Computed values

triclinic Cu9 Na6 O32 P8 (P-1, No. 2) by r²SCAN+U => distance to the convex hull 0.0 meV/atom, D_calc 3.90 g/cm^3
cubic CdS(110)/rhombohedral RbLaS2(10-14) heterostructure by r²SCAN+rVV10 with HSE06 band edges => VBO (CdS relative to RbLaS2) 0.336 eV, CBO (CdS relative to RbLaS2) -0.982 eV
laurionite-type Pb(OH)Br by DFT (r2SCAN) => calculated band-gap energy 3.61 eV
trigonal Fe1 Ga3 N4 (P3m1, No. 156) by DFT (r2SCAN) => shear modulus of elasticity 97 GPa, Young's modulus E 249 GPa
rhombohedral Ba6 Cu5 O15 (R32, No. 155) by hybrid DFT (HSE06) => calculated band-gap energy 0.00 eV
Re3Ru gate on a-SiO2 by DFT (r2SCAN) (remark: a learned potential made the glass) => effective work function of the metal on the dielectric 4.268 eV, workfunction of the detached gate metal 4.446 eV, W_sep (unrelaxed) 1.010 J/m^2
rhombohedral C2 O6 Rh1 Tl1 (R-3, No. 148) by DFT (r2SCAN) => density-of-states mass of conduction electrons 17 m_e, CB effective density of states at 300 K 1.7e+21 per cm³, gap to the next-higher conduction band 0.16 eV, hole eff. mass 1.7 m_e, hole DOS effective mass 3.6 m_e, effective density of states in the valence band at 300 K 1.7e+20 per cm³
stannite Cu2CdSnS4, H interstitial (H_i), growth conditions giving the lowest defect formation energy by r²SCAN with HSE06 band edges => formation energy in the +1 charge state with the Fermi level at the valence band maximum 0.85 eV, formation energy in the 0 charge state with the Fermi level at the valence band maximum 1.90 eV, formation energy in the -1 charge state with the Fermi level at the valence band maximum 3.04 eV
tetragonal Cu1 Ga2 La1 Zn1 (I-4m2, No. 119) by DFT (PBEsol) => electronic DOS in a window of about ±0.4 eV centered on the Fermi energy 0.439 states/eV per atom
tetragonal Na2 S4 W1 (I-42m, No. 121) by r²SCAN+rVV10 => density-of-states mass of conduction electrons 0.77 m_e, CB effective density of states at 300 K 1.7e+19 per cm³, gap to the next-higher conduction band 0.27 eV, hole eff. mass 1.1 m_e, hole DOS effective mass 1.7 m_e, effective density of states in the valence band at 300 K 5.4e+19 per cm³
tetragonal Ba2 Bi1 H1 (P4/nmm, No. 129) by vdW-DF3-opt2 => softest optical mode frequency at q = 0 (negative if unstable) 39.20 1/cm
C24H34O2S2 (P-1) by r²SCAN+rVV10 => energy separation between the two highest valence bands 0.05 eV
monoclinic Cr1 O3 (P21/c, No. 14) by r²SCAN+rVV10 => Cr-projected mean phonon frequency 414 1/cm, O-projected mean phonon frequency 444 1/cm
tetragonal Fe2 Na1 Sb2 (I4/mmm, No. 139), (100)-oriented surface, 6.9 Å thin film by SevenNet-l3i5 (machine-learned potential) => surface energy γ 0.63 J/m^2
cubic Laves phase TmPt2 by PBE0 => volume 18.2 Å³/atom; vs lab value: volume = 17.97 Å³/atom (diffraction)
trigonal Ca1 O3 Sr2 (P-3m1, No. 164), La replacing Sr (LaSr), growth conditions giving the lowest defect formation energy by r²SCAN with HSE06 band edges => midgap formation energy -1.53 eV